Simulation summary

NaZrPd$_6$ [No. 123] | r²SCAN | formation enthalpy -0.5 eV atom⁻¹
YPt$_7$P$_2$ [No. 139] | r²SCAN | elastic shear modulus 47.1 GPa | Young's modulus 131 GPa | Poisson ratio 0.39 | volumetric mass density 15.6 g/cm³ | bulk modulus of elasticity 205 GPa | A^U 0.40
Li2HfZrPt2Ga2 [P-4m2] | HSE | computed direct band gap 2.09 eV | computed band gap with SOC 1.75 eV | computed SOC-corrected minimum direct gap 2.03 eV
GdAt$_3$ [No. 148] | r²SCAN+rVV10 | E$_{hull}$ 0.0 meV atom⁻¹ | volumetric mass density 7.15 g/cm³ | ΔH$_f$ (incl. SOC) -1.169 eV atom⁻¹
Zn3CdO2Se2 [C2] | r²SCAN | formation enthalpy -1.1 eV atom⁻¹
Y$_2$MnFeO$_6$ [No. 14] | r²SCAN+U | highest magnetic moment on any atom 3.89 μB | magnetization 0.00 T | energetic preference for ferromagnetism over the lowest-lying alternative ordering -80 meV per magnetic atom
Y$_8$PtSe$_3$S$_4$ [No. 166] | r²SCAN | width of the hyperbolic region 0.00 eV | interband ε$_2$ averaged over 800–2500 nm 29
CaCu$_4$In [No. 216], at 6 GPa | AM05 | DOS within ~0.2 eV of E$_F$ 0.464 states/eV per atom
EuZn$_2$Si$_2$O$_7$ [No. 63] | r²SCAN | 5d orbital population per Eu atom (occupied states) 0.7 | normalized first moment of the occupied Eu 5d projected density of states about E$_F$ -6.97 eV | 4f orbital population per Eu atom (occupied states) 7.0 | 3d orbital population per Zn atom (occupied states) 9.9 | normalized first moment of the occupied Zn 3d projected density of states about E$_F$ -8.05 eV
La$_2$SnO$_5$ [No. 62] | r²SCAN | highest lattice vibrational frequency 704 1/cm | mean phonon frequency 293 1/cm | Debye temperature from the mean phonon frequency 562 K | widest gap in the phonon density of states 0 1/cm | vibrational energy at 0 K 54.5 meV atom⁻¹ | specific isochoric heat capacity c$_v$ at T = 298 K 0.345 J/g·K
amorphous MgAl2O4, H on O's site, mean over sites | HSE (remark: this method missed its lab check; a learned potential made the glass; only 2 of 6 sites gave a value) | vertical (Franck–Condon) 0 → -1 transition level above the VBM 5.79 eV | vertical transition level (0 → -1), depth below the conduction band minimum -0.61 eV
OsSb2 [Pnnm] | DFT-LDA | formation enthalpy 0.0 eV atom⁻¹; vs lab value: formation enthalpy -22.2 kJ/mol (powder, high-temperature direct synthesis calorimetry)
Fe$_{13}$Si$_3$ [No. 221] | r²SCAN | DOS(E$_F$) 0.71 per eV per atom
β-FeP4 [C2/c] | HSE | computed direct band gap 1.85 eV | computed band gap with SOC 1.72 eV; vs lab value: FeP4 (monoclinic, P21/c): band gap 0.32 eV (300 K, thermal gap, twice the resistivity activation energy, resistivity vs temperature)
Sc8Ge3BiTe4 [R-3m] | r²SCAN | reflectivity at 450 nm 39 % | reflectivity at 550 nm 39 % | reflectivity at 633 nm 46 % | reflectivity at 650 nm 47 %
Ca$_2$Ni$_4$GeSb$_3$ [No. 115] | r²SCAN | Fermi-level DOS including spin-orbit effects 0.52 per eV per atom